Sr2RhCu3Sn4 (space group P-4m2, #115); r²SCAN; ρλ along the worst axis: 63.2 ×10⁻¹⁶ Ω m²
Co2Rh (space group C2/m), interstitial H; r²SCAN; binding energy of a single interstitial H atom: -0.22 eV; ΔV on adding one H atom: 2.0 Å3; net spin moment change of the simulation cell after inserting one hydrogen atom: -0.44 Bohr magnetons; net moment loss −ΔM on addition of one H atom: 0.44 Bohr magnetons
In2Ge3S3Te3 (space group R3m, #160); rVV10; formation energy: -0.28 eV per atom
CrCo2Ir (space group Cmcm); r²SCAN; plasma energy: 3.90 eV; RMS Fermi velocity: 3.47 ×10⁵ m/s; ρ·λ: 12.8 ×10⁻¹⁶ Ω m²; min. plasma freq.: 3.53 eV; largest intraband plasma frequency: 4.38 eV; product of bulk resistivity and mean free path (ρ0λ) along the optimal axis: 10.6 ×10⁻¹⁶ Ω m²
Pd6NiBi (space group P4/mmm), -2% uniaxial strain along [001]; HSE; net magnetic moment μ: 0.28 μB/atom
orthorhombic AgSCN (space group Pnnm); r²SCAN; wavenumber of the most intense infrared band: 2162 cm-1; highest infrared intensity among the vibrational modes: 450 km/mol; total intensity of the IR-active modes: 746 km/mol; highest LO frequency of the IR-active modes: 2179 cm-1
gamma-MgAgSb; r2SCAN+rVV10; Pugh's ratio B/G: 3.17; P-wave velocity VP: 3.97 km s⁻¹; shear wave velocity: 1.87 km s⁻¹; average sound speed v_avg: 2.10 km s⁻¹; T_Debye: 221 K; κ_min: 0.53 W/mK; vs lab value: MgAgSb (I-4c2): longitudinal speed of sound = 3.36 km/s, transverse speed of sound = 1.715 km/s
ThMn12 (space group I-4m2, #119); r²SCAN; 6d-projected electron count per Th site in the occupied bands: 3.6; centre of gravity of the occupied Th 6d states with respect to the Fermi energy: -2.20 eV; 5f-projected electron count per Th site in the occupied bands: 0.5; centre of gravity of the occupied Th 5f states with respect to the Fermi energy: -1.65 eV; 3d-projected electron count per Mn site in the occupied bands: 5.6; centre of gravity of the occupied Mn 3d states with respect to the Fermi energy: -3.27 eV
monoclinic ZrO2 (space group P21/c, #14), titanium-for-zirconium substitution complexed with a gallium-for-zirconium substitution; HSE (remark: the host may rearrange around Ga_Zr–Ti_Zr(+1); the host may rearrange around Ga_Zr–Ti_Zr(+2); a level of Ga_Zr–Ti_Zr may be missing); (+1/+2) thermodynamic transition level below the conduction band edge: 4.91 eV
RbAgAuCl6 (space group P1); r2SCAN+rVV10; splitting between the top valence band and the next same-spin band: 0.42 eV
Ti(PO4)F (space group C2/c, #15); r²SCAN; C44: 30.7 GPa; C55: 110 GPa; C66: 68.8 GPa; C15: -70.4 GPa; C25: 0.1 GPa; C35: 8.8 GPa
Nb4Rh4Ga2BiSb (space group I-4, #82), with the lattice vectors of Nb4Co4Ga2BiSb; HSEsol; theoretical Eg^dir: 0.936 eV
LaCoSb (space group Cmcm, #63); r²SCAN; net magnetic moment μ: 0.00 μB/atom
InUCl4 (space group C2/c, #15); r2SCAN+U; average partial charge on indium by Bader partitioning: 0.81 e; average partial charge on uranium by Bader partitioning: 2.15 e; average partial charge on chlorine by Bader partitioning: -0.74 e
Sr2Hg3Al (space group P-6m2, #187); GGA-PBEsol; N(E) within ~0.4 eV of EF: 0.529 states/eV per atom
Hf2ZrPt4Sb4 (space group I-42m, #121), carbon-for-antimony substitution, Wyckoff position 4e (0, 0, 0.27), at the chemical potential limit most favorable to the defect; r2SCAN with HSE06 band edges; energy of formation for net charge +1 with the electron chemical potential at the VBM: 5.64 eV; energy of formation for net charge 0 with the electron chemical potential at the VBM: 6.04 eV; energy of formation for net charge -1 with the electron chemical potential at the VBM: 6.70 eV